Calculated properties

| compound | space group | theory | remark | result | experiment |
|---|---|---|---|---|---|
| Ni2Ag2Zn | I4/mmm, No. 139 | PBEsol | - | C33 172.2 GPa; C44 83.48 GPa; Poisson's ratio from the Hill-averaged bulk and shear moduli 0.349; polycrystalline P-wave velocity 4.705 km s⁻¹; aggregate shear-wave velocity V_S 2.263 km s⁻¹; θ_D from elastic constants 319.9 K | - |
| FeCu2Al4 | I4/mmm, No. 139 | PBEsol | - | C33 223.3 GPa; C44 88.22 GPa; Poisson's ratio from the Hill-averaged bulk and shear moduli 0.257; polycrystalline P-wave velocity 6.752 km s⁻¹; aggregate shear-wave velocity V_S 3.863 km s⁻¹; θ_D from elastic constants 534.5 K | - |
| dimorphite (As4S3) | Pnma | PBE+D3 | - | C33 18.4 GPa; C44 9.8 GPa; C66 8.7 GPa | - |
| Ca3Cr2Si3O12 garnet | - | HSEsol | - | C33 324 GPa; C44 89.1 GPa; C66 89.1 GPa | C44 = 84 GPa (uvarovite, garnet, single crystal, 298 K) |
| cubic RbBH4 | F-43m | MS2 | - | C33 32.0 GPa; C44 6.0 GPa; C66 6.0 GPa | - |
| ordered Cd0.4Zn0.6S0.8Se0.2 | I-4m2, No. 119 | PBE0 | - | C33 90.82 GPa; C44 32.26 GPa; Poisson's ratio from the Hill-averaged bulk and shear moduli 0.332; polycrystalline P-wave velocity 4.660 km s⁻¹; aggregate shear-wave velocity V_S 2.335 km s⁻¹; θ_D from elastic constants 275.9 K | - |
| zinc-blende AlP | F-43m | optB86b-vdW | - | C33 127 GPa; C44 61.3 GPa; C66 61.3 GPa | - |
| Zr2GaC MAX phase | - | PBEsol | - | C33 236.0 GPa; C44 87.19 GPa; Poisson's ratio from the Hill-averaged bulk and shear moduli 0.224; polycrystalline P-wave velocity 6.294 km s⁻¹; aggregate shear-wave velocity V_S 3.753 km s⁻¹; θ_D from elastic constants 484.8 K | - |
| YZrTi2P2 | I4mm, No. 107 | PBEsol | - | C33 247.9 GPa; C44 89.99 GPa; Poisson's ratio from the Hill-averaged bulk and shear moduli 0.247; polycrystalline P-wave velocity 6.605 km s⁻¹; aggregate shear-wave velocity V_S 3.830 km s⁻¹; θ_D from elastic constants 491.4 K | - |
| CaAg2In | P4/mmm, No. 123 | vdW-DF-cx | - | C33 69.56 GPa; C44 31.38 GPa; Poisson's ratio from the Hill-averaged bulk and shear moduli 0.330; polycrystalline P-wave velocity 3.553 km s⁻¹; aggregate shear-wave velocity V_S 1.791 km s⁻¹; θ_D from elastic constants 213.9 K | - |
| neodymium hexaboride | Pm-3m, No. 221 | r2SCAN | - | C33 485 GPa; C44 74.3 GPa; C66 74.3 GPa | C44 = 59 GPa (single crystal, 200 K, ultrasonic) |
| hedenbergite (CaFeSi2O6) | - | r²SCAN0 | - | C33 279 GPa; C44 71.7 GPa; C66 27.8 GPa | - |
| LaPt3B | P4mm, No. 99 | HSE06 | - | C33 258.0 GPa; C44 55.29 GPa; Poisson's ratio from the Hill-averaged bulk and shear moduli 0.337; polycrystalline P-wave velocity 4.239 km s⁻¹; aggregate shear-wave velocity V_S 2.104 km s⁻¹; θ_D from elastic constants 275.4 K | - |
| SrMgZn2Ga2 | P-3m1, No. 164 | PBEsol | - | C33 77.18 GPa; C44 23.75 GPa; ħω_p (directional average) 5.048 eV; free-carrier plasma energy in the ab plane 5.179 eV; ω_p ∥ c 4.773 eV; (ρλ)_avg over directions 15.04 10⁻¹⁶ Ω m² | - |
| C2V3Mo | P-3m1, No. 164 | PBEsol | - | C33 475.0 GPa; C44 101.7 GPa; highest phonon frequency at q = 0 for the cell used in the calculation 780.1 cm⁻¹; mixing enthalpy with respect to P-3m1 CV2 and P-3m1 CMo2 -20.75 meV per atom; Poisson's ratio from the Hill-averaged bulk and shear moduli 0.261; polycrystalline P-wave velocity 7.962 km s⁻¹ | - |
| chalcopyrite CdSnAs2 | I-42d | r²SCAN+D3 | - | C33 77.4 GPa; C44 35.7 GPa; C66 34.5 GPa | - |
| body-centered cubic elemental tantalum | - | revTPSS | - | C33 284 GPa; C44 84.7 GPa; C66 84.7 GPa | C44 = 82.5 GPa (bcc, 298 K) |
| copper(II) metaarsenite | P4_2/mbc, No. 135 | rev-vdW-DF2 | - | C33 139 GPa; C44 8.1 GPa; C66 22.5 GPa | - |
| CsCl-type caesium bromide | Pm-3m, No. 221 | HSE06+D3 | - | C33 32.7 GPa; C44 10.1 GPa; C66 10.1 GPa | C44 = 7.56 GPa (single crystal, 300 K) |
| ordered In0.5Al0.5P0.25Sb0.75 | P3m1, No. 156 | PBEsol | - | C33 106.5 GPa; C44 19.68 GPa; Poisson's ratio from the Hill-averaged bulk and shear moduli 0.304; estimated Vickers hardness (empirical correlation) 3.503 GPa; polycrystalline P-wave velocity 4.143 km s⁻¹; aggregate shear-wave velocity V_S 2.199 km s⁻¹ | - |
| Co3GaAl2 | P4/mmm, No. 123 | PBEsol | - | C33 296.0 GPa; C44 143.6 GPa; Poisson's ratio from the Hill-averaged bulk and shear moduli 0.266; polycrystalline P-wave velocity 6.822 km s⁻¹; aggregate shear-wave velocity V_S 3.852 km s⁻¹; θ_D from elastic constants 568.2 K | - |
| mullite-type Bi2Ga4O9 | - | RPBE | - | C33 178 GPa; C44 55.1 GPa; C66 62.3 GPa | - |
| alpha-NiS | P63/mmc | PBEsol | - | C33 246 GPa; C44 11.7 GPa; C66 24.8 GPa | - |
| tetragonal CsPb2Br5 | - | PBE+D3 | - | C33 16.5 GPa; C44 9.4 GPa; C66 16.5 GPa | - |
| Rh3Cu | P4/mmm, No. 123 | r2SCAN | - | C33 301.2 GPa; C44 154.3 GPa; Poisson's ratio from the Hill-averaged bulk and shear moduli 0.288; polycrystalline P-wave velocity 5.855 km s⁻¹; aggregate shear-wave velocity V_S 3.197 km s⁻¹; θ_D from elastic constants 448.1 K | - |
| rock-salt hafnium(III) nitride | Fm-3m, No. 225 | PBE+D3 | - | C33 617 GPa; C44 118 GPa; C66 118 GPa | C44 = 150 GPa (295 K, neutron scattering) |
| Co3Zn4 | R-3m, No. 166 | r2SCAN | doubtful: the cells may differ in a second way, such as a distortion that only some of them made, so their differences needn't come from the stated change | C33 240.5 GPa; C44 43.41 GPa | - |
| SbTlF6 | R-3, No. 148 | AM05 | - | C33 13.25 GPa; C44 7.45 GPa; Poisson's ratio from the Hill-averaged bulk and shear moduli 0.295; polycrystalline P-wave velocity 1.751 km s⁻¹; aggregate shear-wave velocity V_S 0.944 km s⁻¹; θ_D from elastic constants 114.3 K | - |
| hcp elemental terbium | P6_3/mmc, No. 194 | r2SCAN | - | C33 78.2 GPa; C44 25.0 GPa; C66 27.0 GPa | C33 = 72.25 GPa (single crystal, 295 K, ultrasonic pulse superposition), C44 = 21.75 GPa (α, close-packed hexagonal, single crystal, 300 K) |
| SrPbP | P4/nmm, No. 129 | PBEsol | - | C33 89.46 GPa; C44 17.35 GPa; Poisson's ratio from the Hill-averaged bulk and shear moduli 0.271; polycrystalline P-wave velocity 3.424 km s⁻¹; aggregate shear-wave velocity V_S 1.919 km s⁻¹; θ_D from elastic constants 206.8 K | - |
| CuIn3P2Te2 | P-4m2, No. 115 | r2SCAN | - | C33 81.77 GPa; C44 36.06 GPa; Poisson's ratio from the Hill-averaged bulk and shear moduli 0.295; polycrystalline P-wave velocity 4.180 km s⁻¹; aggregate shear-wave velocity V_S 2.254 km s⁻¹; θ_D from elastic constants 246.9 K | - |
| LiBaTlSb2 | I-4m2, No. 119 | PBEsol | - | C33 66.83 GPa; C44 5.40 GPa; Poisson's ratio from the Hill-averaged bulk and shear moduli 0.366; polycrystalline P-wave velocity 2.736 km s⁻¹; aggregate shear-wave velocity V_S 1.257 km s⁻¹; θ_D from elastic constants 135.7 K | - |